Computed values

Within r2SCAN+rVV10, the (211) B2 CsCl surface (outermost layer a half-occupied layer of CsCl, subsurface CsCl) is found to have an outer atoms move out from slab middle (Cs) of 0.02 Å and an outer atoms move out from slab middle (Cl) of 0.00 Å.
Within r2SCAN meta-GGA, orthorhombic W3B2 in Immm, #71 is found to have a unscreened plasma energy of free electrons of 4.85 eV, a least unscreened plasma energy over polarisations of 4.33 eV, a sunlight absorbed by an opaque piece of 39 %, a daylight through a 10 nm film of 18 %, a width of hyperbolic range of 0.00 eV and a mean interband ε2 from 800 to 2500 nm of 44.
Within r2SCAN meta-GGA, orthorhombic Zr3NiS in Pnma, #62 is found to have an interband ε2 (3 eV) of 15 and an interband ε2 (5 eV) of 8.8.
Within r2SCAN meta-GGA, cubic MgPdCuSi in F-43m, #216 is found to have an electrons per atom (filled shells, Pd 4d) of 9.5, a band centre from the Fermi level (filled shells, Pd 4d) of -4.01 eV, an electrons per atom (filled shells, Cu 3d) of 9.8, a band centre from the Fermi level (filled shells, Cu 3d) of -3.68 eV, an electrons per atom (filled shells, Si 3p) of 3.6 and a band centre from the Fermi level (filled shells, Si 3p) of -4.01 eV.
hexagonal CuMnRh2O5 in P-6m2, #187 was studied in r2SCAN+U, by a search for non-collinear orders, where its net moment with spins free to turn equals 0.00 μB per formula unit.
the Cd0.625Zn0.375Se/Hg0.5Zn0.1875Cd0.3125Se heterojunction grown on InP(001) was studied in HSE06 + SOC, where its electron barrier from the first layer into the second equals -0.740 eV, its hole barrier from the first layer into the second equals -0.306 eV, its computed first layer's gap equals 1.62 eV and its computed second layer's gap equals 0.572 eV.
Within r2SCAN meta-GGA, cubic Na8ZrP4 in Fd-3m, #227 is found to have a distance to the next valence band of 0.00 eV.
tetragonal PaPuGe2O8 in I-4m2, #119 was studied in r2SCAN meta-GGA, where its mean electron effective mass equals 26.00 electron masses.
orthorhombic Ag5Au2Bi in Immm, #71 was studied in r2SCAN meta-GGA, where its reflectance (450 nm) equals 69 %, its reflectance (550 nm) equals 74 %, its reflectance (633 nm) equals 75 % and its reflectance (650 nm) equals 75 %.
Holes in triclinic NbSbF10 in P-1, #2 was studied in HSE06 + SOC (remark: The holes are so heavy that they may hop rather than move in bands, which the calculation assumes), where its Seebeck coefficient at 600 K (doping 1e+18 per cm³) equals 837 μV/K, its Seebeck coefficient at 600 K (doping 1e+19 per cm³) equals 639 μV/K, its Seebeck coefficient at 600 K (doping 1e+20 per cm³) equals 441 μV/K and its Seebeck coefficient at 600 K (doping 1e+21 per cm³) equals 245 μV/K.
monoclinic ordered RhAsSe0.5S0.5 in P21, #4 was studied in GW (G0W0@r2SCAN), where its computed band gap equals 1.8 eV.
Within r2SCAN meta-GGA, rhombohedral BaMgPdAl in R3m, #160 is found to have a formation energy of -0.4 eV per atom.
trigonal Rb3YbV2O8 in P-3m1, #164 was studied in HSE06 hybrid DFT, where its computed band gap equals 4.7 eV.
orthorhombic SbO2 in Pna21, #33 was studied in PBE+D3, where its formation energy equals -1.4 eV per atom. In the lab, it shows a formation enthalpy of -1.55 eV/atom (orthorhombic, 298 K).
Within r2SCAN meta-GGA, monoclinic TiO2 in P21/m, #11 is found to have a volume of 12 Å³ per atom. Measurements on TiO2 (P42/mnm) find a volume of 10.38 Å³/atom (diffraction).
YMg2Zn4 in Immm was studied in r2SCAN meta-GGA, where its states at the Fermi level equals 0.45 per eV per atom.
Within r2SCAN+rVV10, CsK4AuBi2 in P63/mmc is found to have an elastic constant (C11) of 26.0 GPa, an elastic constant (C12) of 12.1 GPa, an elastic constant (C13) of 4.9 GPa, an elastic constant (C33) of 39.4 GPa and an elastic constant (C44) of 0.1 GPa.
Within HSE06 + SOC, holes in tetragonal Ag2MgGeS4 in I-4, #82 is found to have a Seebeck coefficient at 900 K (doping 1e+18 per cm³) of 816 μV/K, a Seebeck coefficient at 900 K (doping 1e+19 per cm³) of 617 μV/K, a Seebeck coefficient at 900 K (doping 1e+20 per cm³) of 419 μV/K and a Seebeck coefficient at 900 K (doping 1e+21 per cm³) of 221 μV/K.
Within r2SCAN+U shifted to the HSE06 gap, K2NaMoO4 in I-4 is found to have a computed onset above band gap of 0.15 eV, an onset of direct absorption at 10 per μm of 5.18 eV, a direct absorption at 589 nm of 0.00 per μm and an efficiency of an ideal solar cell 0.5 μm thick by direct absorption of 9.2 %.
Within r2SCAN meta-GGA, CsPO2F2 in Pnma is found to have a vibrational free energy (50 K) of 69 meV/atom, a vibrational free energy (100 K) of 64 meV/atom, a vibrational free energy (200 K) of 43 meV/atom, a vibrational free energy (298 K) of 15 meV/atom, a vibrational free energy (600 K) of -106 meV/atom and a vibrational free energy (1000 K) of -320 meV/atom.
Within r2SCAN meta-GGA, orthorhombic Ba2Ag5Ga4 in Fmmm, #69 is found to have a states at the Fermi level per eV per atom of its element (Ba 5d) of 0.80, a states at the Fermi level per eV per atom of its element (Ag 4d) of 0.060, a states at the Fermi level per eV per atom of its element (Ga 4s) of 0.066 and a states at the Fermi level per eV per atom of its element (Ga 4p) of 0.68.
Within r2SCAN meta-GGA, tetragonal CrZn8 in I4/mmm, #139 (remark: metallic, and in good metals electrons carry most of the heat) is found to have an electronic thermal conductivity by Wiedemann Franz at 300 K (PBEsol) of 61 W/(m K), a bulk over shear modulus of 2.48, a longitudinal sound speed of 4.44 km/s, a transverse sound speed of 2.27 km/s, a mean sound speed of 2.54 km/s, a Debye temperature of 313 K and a minimum lattice thermal conductivity of 0.85 W/(m K).
monoclinic La6Ge2AsTe3 in C2/m, #12 was studied in r2SCAN+rVV10, where its net magnetic moment equals 0.0 μB per atom.
Within r2SCAN meta-GGA, the (101) triclinic Li2CuW2O8 surface in P-1, #2 (outermost layer Li, subsurface O and O) is found to have a moment within spheres of topmost atoms (Cu) of 0.68 μB.
Within r2SCAN+U, rhombohedral KNiAsO4 in R-3, #148 is found to have a Neel temperature of 13 K, a mean field temperature of 29 K, a Curie Weiss temperature of -8.4 K, a magnon bandwidth of 9.6 meV and a fastest magnon speed of 3.8 km/s. When KNiAsO4 (R-3) is measured, the Néel temperature is 19.5 K.
tetragonal ordered PtSe0.5S0.5 in P-4m2, #115 was studied in r2SCAN meta-GGA, where its volume equals 20 Å³ per atom.
La4Pd3O8 in I4/mmm (-0.8% biaxial strain in the (001) plane) was studied in r2SCAN meta-GGA, where its lattice constant a equals 4.107 Å, its lattice constant c equals 25.82 Å, its density equals 7.650 g/cm³, its mean distance to the nearest neighbour equals 2.210 Å, its shortest distance from O to its first shell of neighbours equals 2.053 Å and its longest distance from O to its first shell of neighbours equals 2.390 Å.
Within r2SCAN meta-GGA, C15 TiFe2 in Fd-3m, #227 is found to have a field gradient Vzz (Ti) of 0.00 ×10²¹ V/m², a field gradient Vzz (Fe) of -6.53 ×10²¹ V/m² and a field gradient's asymmetry (Fe) of 0.00.
Within vdW-DF-cx, CdCl2-type CoCl2 is found to have a volume of 20 Å³ per atom. Measurements on it find a volume of 21.09 Å³/atom (diffraction).
Within r2SCAN+rVV10, tetragonal CsKGeBr4 in I4mm, #107 is found to have a formation energy of -1.4 eV per atom.
Within DFT (PBEsol), LaSn6Ru3IrTe6 in R-3 is found to have a volume of 24 Å³ per atom.
Within PBEsol+D3, tetragonal In2BiAs in P-4m2, #115 is found to have a bulk modulus of 48 GPa.